{"formula": "Mg2In", "sg": "Pnma", "xc": "r2SCAN meta-GGA", "calculated density [g cm⁻³]": 4.02, "ΔE vs. competing phases [meV atom⁻¹]": 11, "cohesive energy Ec [eV atom⁻¹]": 2.06, "density of states at the Fermi level [per eV per atom]": 0.36}
{"formula": "ErBi2O4Cl", "sg": "P4/mmm", "xc": "HSE06 hybrid DFT", "remark": "4f levels left out", "calculated band gap [eV]": 2.41}
{"formula": "fcc calcium", "case": "(001)-plane biaxial strain: -4.5%, cell clamped out of plane", "xc": "PBE+D3(BJ)", "density of states within about 0.2 eV of the Fermi energy [states/eV per atom]": 1.183, "⟨vF⟩ [10⁵ m/s]": 3.160, "directionally averaged bare plasma frequency [eV]": 3.283, "Drude plasma frequency for light polarized in the basal plane [eV]": 3.335, "ωp ∥ c [eV]": 3.176, "directionally averaged resistivity–mean free path product [10⁻¹⁶ Ω m²]": 13.44}
{"formula": "lanthanum scandate", "sg": "P-6m2", "case": "at 6 GPa", "measured": "LaScO3 (Pnma) at ambient pressure: band gap = 6.0 eV (onset of optical conductivity)", "xc": "GW (G0W0@PBE)", "calculated band gap [eV]": 2.94}